DFT results

According to r2SCAN, BaHfSb$_2$O$_8$ [C2/m] (-0.75% (001) biaxial strain) has a calculated band gap E$_g$ of 3.12 eV. According to MS-PBEl, gamma′-Co$_4$N has a calculated band gap E$_g$ of 0.00 eV. According to HSE06, FrK$_4$Br$_5$ [Immm] has a calculated band gap E$_g$ of 5.23 eV. At the HSE06 level, Sr2Ca2Dy2NiAl2O11 [C2/m] (remark: 4f levels left out) shows a calculated band gap E$_g$ of 3.24 eV. At the HSE06 level, MgZr$_2$In [P4/mmm] shows a calculated band gap E$_g$ of 0.00 eV. According to DD-r²SCANH with spin-orbit coupling, BaZrN2 [P4/nmm] has a calculated band gap E$_g$ of 2.30 eV. As measured, it has a band gap of 1.97 eV (polycrystal, optical absorption edge). At the r²SCAN+D3(BJ) level, LiScTe$_2$ [P$\bar{3}$m1] shows a calculated band gap E$_g$ of 0.75 eV. According to HSE06, Cs2SiCl5F [I4mm] has a calculated band gap E$_g$ of 5.07 eV. At the M08-SO level, SrCuAgPbSSe$_3$ [P1] shows a calculated band gap E$_g$ of 2.74 eV. According to HSE06, HfVMo$_2$N$_2$ [Amm2] (in the TiVMo$_2$N$_2$ lattice) has a calculated band gap E$_g$ of 0.00 eV. According to PBE0, Al$_5$P$_2$As$_3$ [I$\bar{4}$m2] (+2% (110) biaxial strain) has a calculated band gap E$_g$ of 2.56 eV. At the HSE12s level, the (10$\bar{1}$0) surface of MgScGa [P6$_3$/mmc] (film thickness 12.3 Å) shows a calculated band gap E$_g$ of 0.00 eV. According to PBEsol, the (100) surface of SrScP [P4/nmm] (film thickness 10.4 Å) has a calculated band gap E$_g$ of 0.00 eV. According to HSE06, UGeTe4 [Cmc21] has a calculated band gap E$_g$ of 1.28 eV. According to HSE06, BaPbGa$_4$O$_8$ [Imm2] has a calculated band gap E$_g$ of 4.75 eV. According to r²SCAN+rVV10, BaSrMo2O8 [Pm] has a calculated band gap E$_g$ of 4.53 eV. In experiments on BaSrMo2O8 (alloy, I41/a), the band gap is 4.71 eV (nanostructure, UV-visible absorption). According to HSE06, Li$_3$ScSe$_3$ [R$\bar{3}$] has a calculated band gap E$_g$ of 2.86 eV. According to HSE06, Cd$_5$Se$_4$S [P3m1] has a calculated band gap E$_g$ of 1.54 eV. At the r2SCAN level, NaLiZnS$_2$ [P3m1] shows a calculated band gap E$_g$ of 2.50 eV. Experiment gives NaLiZnS2 (alloy, P-3m1) a band gap of 3.41 eV (UV-Vis transmission). At the HSE06 level, AcFeTcO6 [P312] shows a calculated band gap E$_g$ of 1.40 eV. At the HSE06 level, the (010) surface of Ge3O4 [Pbam] (16.7 Å film) shows a calculated band gap E$_g$ of 2.59 eV. At the HSE06 level, Sc$_6$FeZn$_5$ [Immm] shows a calculated band gap E$_g$ of 0.00 eV. According to HSE06, TaCu$_2$In [Fm$\bar{3}$m] (+2% (110) biaxial strain) has a calculated band gap E$_g$ of 0.00 eV. At the r2SCAN level, KInCl$_2$F$_2$ [P4/mmm] shows a calculated band gap E$_g$ of 3.99 eV. According to CAM-B3LYP, C$_2$H$_4$FNS [P$\bar{1}$] has a calculated band gap E$_g$ of 7.06 eV. At the HSE06 level, TaRhNi$_2$ [I4/mmm] shows a calculated band gap E$_g$ of 0.00 eV. At the HSE06 level, Eu$_2$GeRuO$_8$ [P1] shows a calculated band gap E$_g$ of 2.17 eV. At the HSE06 level, paramontroseite VO$_2$ (remark: doubtful) shows a calculated band gap E$_g$ of 1.20 eV. Experimentally, VO2 (phase not stated) has an optical gap of 0.6 eV (threshold of d-d transitions, semiconducting phase, optical absorption). According to GW (G0W0 from r²SCAN), MnTiF6 [Fm-3m] has a calculated band gap E$_g$ of 5.09 eV. According to HISS, Be$_4$MgSe$_4$Te [Imm2] has a calculated band gap E$_g$ of 2.31 eV. According to r²SCAN+rVV10, monoclinic telluric acid (H$_6$TeO$_6$) has a calculated band gap E$_g$ of 4.19 eV. According to HSE06, Cd$_4$S$_2$SeTe [C2/m] has a calculated band gap E$_g$ of 0.00 eV.